Within r²SCAN, calcium nitride hydride (space group R-3m) is found to have an average volume per atom of 16 Å3/atom. As measured, Ca2NH (Fd-3m) has a volume of 16.28 Å³/atom (293 K, diffraction).
Within r²SCAN, Al6N3As2Sb (space group Cm) is found to have an average volume per atom of 16 Å3/atom.
Zr2CrWTa4C8 (space group P-1) (-1.5% isotropic strain within the (001) plane) was studied in r²SCAN, where its average volume per atom equals 11 Å3/atom.
Ti12NiZn3 (space group P4/mmm) was studied in r²SCAN, where its average volume per atom equals 16 Å3/atom.
Al2AsSb (space group C222) was studied in GGA-PBEsol, where its average volume per atom equals 26 Å3/atom.
Within r²SCAN+U, Sr5FeMo4O15 (space group P1) is found to have an average volume per atom of 13 Å3/atom.
Within HSE, ScGaN2 (space group P2/m) (-2.4% biaxial strain in the (100) plane) is found to have an average volume per atom of 10 Å3/atom.
ordered TiGe0.5Si1.5 (space group Pmm2) was studied in HSE, where its average volume per atom equals 14 Å3/atom.
Within r²SCAN, Ga2GeO4F2 (space group Pnma) is found to have an average volume per atom of 11 Å3/atom.
Within GGA-PBEsol, Ba2ScBiN6 (space group P4/mmm) (under uniaxial strain of +2.4% in the [110] direction) is found to have an average volume per atom of 16 Å3/atom.
Ni5Al6 (space group Immm) was studied in SCAN, where its average volume per atom equals 12 Å3/atom.
Within r²SCAN+D3(BJ), CaMg2InO (space group P4/mmm) is found to have an average volume per atom of 18 Å3/atom.